## Cr3Te4 in C2/m, spins alternating (010) planes
PBE results
near-Fermi-level density of states (DOS, window half-width ≈ 0.4 eV): 0.430 states/eV per atom
highest spin moment of any atom: 3.572 μ_B
observed: Cr3Te4 (monoclinic, C2/m): ordered moment 2.68 μB (single crystal, for Cr, 3 K, field-dependent magnetization M(H))

## MnS2 in Fd-3m, in the ferromagnetic phase
PBEsol results
near-Fermi-level density of states (DOS, window half-width ≈ 0.4 eV): 0.407 states/eV per atom
spin polarization near EF: -10.06 %
highest spin moment of any atom: 2.725 μ_B
observed: MnS2 (pyrite, Pa-3): ordered moment 5 μB (for Mn)

## ordered Ge1.5Si1.5C in R3m, Va_{Ge} (q = 0) (next to 1 C), 32-atom simulation cell
LDA results
near-Fermi-level density of states (DOS, window half-width ≈ 0.4 eV): 0.167 states/eV per atom

## alpha-Ta2C in P-3m1
AM05 results
near-Fermi-level density of states (DOS, window half-width ≈ 0.4 eV): 0.286 states/eV per atom
free-carrier plasma energy averaged over all directions: 3.619 eV
in-plane Drude plasma frequency: 3.496 eV
intraband plasma energy for polarisation parallel to the c axis: 3.852 eV
mean ρ0 × λ over crystal directions: 22.68 10⁻¹⁶ Ω m²
in-plane ρλ product: 24.18 10⁻¹⁶ Ω m²

## Cu in Fm-3m
PBEsol results
near-Fermi-level density of states (DOS, window half-width ≈ 0.4 eV): 0.317 states/eV per atom
isotropic shear modulus μ (Hill approximation): 59.02 GPa
VRH Young's modulus: 158.2 GPa
elastic constant C11: 205.0 GPa
elastic constant C12: 144.6 GPa
elastic constant C44: 92.18 GPa
observed: shear modulus 48.3 GPa (fcc), Young's modulus 120 GPa (hard drawn), C11 168 GPa (fcc, single crystal, 298 K), C12 121.4 GPa (fcc), C44 75.3 GPa (fcc)

## rock salt ZrN
PBE results
near-Fermi-level density of states (DOS, window half-width ≈ 0.4 eV): 0.334 states/eV per atom
free-carrier plasma energy averaged over all directions: 8.690 eV
mean ρ0 × λ over crystal directions: 6.750 10⁻¹⁶ Ω m²
observed: ZrN (Fm-3m): plasma energy 7.35 eV (film, 295 K, Drude-Lorentz fit to published optical spectra)

## cubic NbC
PBEsol results
remark: doubtful
near-Fermi-level density of states (DOS, window half-width ≈ 0.4 eV): 0.357 states/eV per atom

## SrFe2As2 in Fmmm
LDA results
near-Fermi-level density of states (DOS, window half-width ≈ 0.4 eV): 0.731 states/eV per atom

## Nb4CN3 in Cmmm, B_{N} (site 2 of 2), B doping level: 8.33%
PBE results
near-Fermi-level density of states (DOS, window half-width ≈ 0.4 eV): 0.390 states/eV per atom

## body-centered cubic Ba
r2SCAN results
near-Fermi-level density of states (DOS, window half-width ≈ 0.4 eV): 1.420 states/eV per atom
free-carrier plasma energy averaged over all directions: 2.896 eV
mean ρ0 × λ over crystal directions: 25.54 10⁻¹⁶ Ω m²

## Nb2VB6 in R-3m
LDA results
near-Fermi-level density of states (DOS, window half-width ≈ 0.4 eV): 0.402 states/eV per atom
ΔH_mix relative to NbB2 (P6/mmm) and VB2 (P6/mmm): 33.13 meV/atom

## TiW2 in Fmmm
vdW-DF-cx results
near-Fermi-level density of states (DOS, window half-width ≈ 0.4 eV): 0.940 states/eV per atom

## TiPO4 in Cmcm, +1% (010) biaxial strain, out-of-plane dimension fixed
PBEsol results
remark: doubtful
near-Fermi-level density of states (DOS, window half-width ≈ 0.4 eV): 0.275 states/eV per atom

## ZnCu in R-3m
LDA results
near-Fermi-level density of states (DOS, window half-width ≈ 0.4 eV): 0.239 states/eV per atom

## Hf3TaC4 in Pm-3m
TPSS results
remark: doubtful
near-Fermi-level density of states (DOS, window half-width ≈ 0.4 eV): 0.194 states/eV per atom

## diamond-cubic Ge in Fd-3m
PBE results
near-Fermi-level density of states (DOS, window half-width ≈ 0.4 eV): 0.047 states/eV per atom
isotropic shear modulus μ (Hill approximation): 43.11 GPa
VRH Young's modulus: 104.0 GPa
elastic constant C11: 102.2 GPa
elastic constant C12: 37.26 GPa
elastic constant C44: 52.14 GPa
observed: shear modulus 54.5 GPa (isotropic aggregate from single-crystal elastic data), Young's modulus 133 GPa (single crystal, 298 K, whisker, along its axis), C11 129 GPa (single crystal, 300 K), C12 48.3 GPa (diamond, 300 K), C44 67 GPa (cubic, single crystal, 298 K, adiabatic)

## La3Cd2Hg in P-3m1
TPSS results
near-Fermi-level density of states (DOS, window half-width ≈ 0.4 eV): 1.104 states/eV per atom

## CoRh2Al3 in P-3m1
PBEsol results
remark: doubtful
near-Fermi-level density of states (DOS, window half-width ≈ 0.4 eV): 0.340 states/eV per atom

## NbV3 in Fm-3m
PBEsol results
near-Fermi-level density of states (DOS, window half-width ≈ 0.4 eV): 1.558 states/eV per atom
isotropic shear modulus μ (Hill approximation): 29.06 GPa
VRH Young's modulus: 82.93 GPa
largest normal-mode wavenumber at the simulation cell's Brillouin-zone center: 254.9 cm⁻¹
mixing energy relative to V and Nb in the Im-3m structure: 54.77 meV/atom
Poisson's ratio νH in the Hill approximation: 0.427

## HfTaAlC in P-3m1, Ta_{Al} (q = 0), 32-atom simulation cell
r2SCAN results
near-Fermi-level density of states (DOS, window half-width ≈ 0.4 eV): 0.369 states/eV per atom

## AlB2-type ScB2
r2SCAN results
near-Fermi-level density of states (DOS, window half-width ≈ 0.4 eV): 0.267 states/eV per atom

## LuTiRu2 in Fm-3m
LDA results
near-Fermi-level density of states (DOS, window half-width ≈ 0.4 eV): 0.549 states/eV per atom
isotropic shear modulus μ (Hill approximation): 78.37 GPa
VRH Young's modulus: 207.5 GPa
largest normal-mode wavenumber at the simulation cell's Brillouin-zone center: 216.4 cm⁻¹
ΔH_mix relative to LuRu (Pm-3m) and TiRu (Pm-3m): 58.27 meV/atom
Poisson's ratio νH in the Hill approximation: 0.324

## ThCr2Si2-type SrCo2P2 in I4/mmm
PW91 results
near-Fermi-level density of states (DOS, window half-width ≈ 0.4 eV): 0.695 states/eV per atom
spin polarization near EF: 17.61 %
highest spin moment of any atom: 0.381 μ_B

## Cu3RhCo2Al6 in Cmmm
LAK results
near-Fermi-level density of states (DOS, window half-width ≈ 0.4 eV): 0.321 states/eV per atom
spin polarization near EF: -19.07 %